According to r2SCAN+rVV10, Na2CuSbSe3 (space group P2_13) has a cell volume per atom of 25 A^3/atom.
According to r2SCAN+U, Li6CuCo2O6F3 (space group P-31m) has a cell volume per atom of 8 A^3/atom.
At the PET-MAD-S 1.6 (machine-learned potential) level, β-tin (space group I4_1/amd) (at 8 gigapascals) shows a cell volume per atom of 24 A^3/atom. In experiments on Sn (I41/amd) at ambient pressure, the volume is 27.06 Å³/atom (298 K, diffraction).
At the PBE level, Dy5Tl4 (space group Cmce) shows a cell volume per atom of 29 A^3/atom.